Compound	Space group	System	expt.	Method	Remark	Result
Pt3Ge	Cmcm	-	-	r2SCAN	-	average Pt Bader charge -0.28 e; average Ge Bader charge 0.83 e
Ca5Au2	C2/c	(110) surface, ending in Ca over Au	-	r2SCAN	-	tensile surface stress τ averaged over in-plane directions 0.4 N/m
BeMnGa4Se8	P-4	-	-	HSE06	-	theoretical smallest valence-to-conduction band separation at the same k-point 2.69 eV
YAg4Si2	Cmmm	-	-	r2SCAN	-	electric field gradient Vzz at Y 1.85 ×10²¹ V/m²; electric field gradient asymmetry η at the yttrium nucleus 0.03; electric field gradient Vzz at Si 0.73 ×10²¹ V/m²; electric field gradient asymmetry η at the silicon nucleus 0.21
Ge8Se7S	P-1	Ga_Ge defect, 2i position, fractional coordinates 0.35, 0.46, 0.12	-	DD-RSH-CAM	further charges may be stable	transition level (-/+) above Ev 0.50 eV; transition level (-/+) below Ec 0.91 eV
ZnSb2	Pna21	temperature: 900, bands: hse06, carriers: electrons, doping: 19	-	perturbation theory (r2SCAN)	-	high-frequency dielectric constant used as input to AMSET 12.8
Cs2LiSmBr6	Fm-3m	-	-	r2SCAN+rVV10	-	conduction-band density-of-states effective mass 3.3 m_e; CB effective density of states at room temperature 1.5e+20 cm⁻³; spacing of the two lowest CBs 0.00 eV; effective mass of a hole (m*h) 1.7 m_e; hole DOS effective mass 6.5 m_e; 300 K effective density of valence-band states NV 4.2e+20 cm⁻³
NaBa4B3N6	Im-3m	-	-	r2SCAN	-	Pugh's ratio B/G 2.13; longitudinal sound velocity 4.89 km s⁻¹; shear wave velocity 2.63 km s⁻¹; average sound velocity 2.93 km s⁻¹; ΘD 335 K; amorphous limit of the lattice thermal conductivity 0.83 W/mK
Li2Fe(CO3)2	P21/c	-	-	HSE06	-	theoretical bandgap 4.2 eV
Cs2NpO4(O2)	Immm	-	-	r2SCAN	-	energy above the hull (EAH) 72 meV atom⁻¹; cohesive energy Ec 4.57 eV per atom; density 5.12 g/cm³; ΔHf (incl. SOC) -2.058 eV per atom
1T-tin(IV) selenide	-	-	volume = 25.64 Å³/atom (diffraction)	HSE06+D3	-	V/N 27 Å³ per atom
CaLa2Te3	P-3m1	-	-	r2SCAN+SOC	-	V/N 34 Å³ per atom
RbSrLaBr6	P-31c	-	-	HSE06	-	theoretical smallest valence-to-conduction band separation at the same k-point 5.79 eV; theoretical band gap with SOC 5.62 eV; theoretical lowest direct bandgap including spin-orbit interaction 5.71 eV
Co2MnV3(PO4)6	P1	-	-	HSE06	-	maximum absolute local magnetic moment on Mn (atomic-sphere integration) 3.29 μB; maximum absolute local magnetic moment on Co (atomic-sphere integration) 2.69 μB; maximum absolute local magnetic moment on V (atomic-sphere integration) 1.50 μB
Ti4NbMn5	P4/mmm	-	-	r2SCAN	-	interband part of Im ε(ω) at a photon energy of 3 eV 23; interband part of Im ε(ω) at a photon energy of 5 eV 12
CdZn4O5	C2/m	-	-	HSE06	-	V/N 10 Å³ per atom
PbYbCuSe3	Cmcm	-	-	r2SCAN	-	size of the spin moment per ytterbium atom with spin-orbit interaction included 0.45 μB
K4W2O6S2·3H2O	C2/c	-	-	HSE06	-	theoretical bandgap 5.1 eV
TiRuO3(010) surface	P2_1/m	thickness t = 11.0 Å	-	SOGGA	-	surface electron affinity (EA) 3.9 eV
C15H16FeO2	P21	-	-	r2SCAN+rVV10	-	me*[010] 4.0 m_e; me* (15° from [101]) 16 m_e; me* (8° from [10−1]) 32 m_e
K2NpPuBr8	P-1	-	-	r2SCAN+rVV10 shifted to the HSE06 gap	-	theoretical onset–gap separation (E_onset − E_gap) 0.16 eV; direct optical absorption onset E_onset at 10 μm⁻¹ 5.24 eV; linear absorption coefficient (direct transitions, 589 nm) 0.00 per μm; theoretical maximum power conversion efficiency of a 0.5 μm thick solar cell from direct absorption 3.3 %
a-La0.2Al0.2O0.6	-	Si_O defect, averaged over sites	-	HSE06	this method missed its lab check; a learned potential made the glass	vertical level position in the gap measured from EV, charge change +1 to +2 2.12 eV; E_CBM − ε_vert(+1→+2) 3.14 eV; vertical level position in the gap measured from EV, charge change 0 to +1 2.19 eV; E_CBM − ε_vert(0→+1) 3.07 eV; vertical level position in the gap measured from EV, charge change -1 to 0 2.68 eV; E_CBM − ε_vert(-1→0) 2.59 eV
monoclinic gadolinia	C2/m	-	Gd2O3 (Ia-3): Curie-Weiss temperature = -18 K	r2SCAN	-	Weiss temperature -28 K
Ba3ZnW2O9	C2	-	-	r2SCAN+U	-	energy offset ΔE to the next same-spin valence band 0.12 eV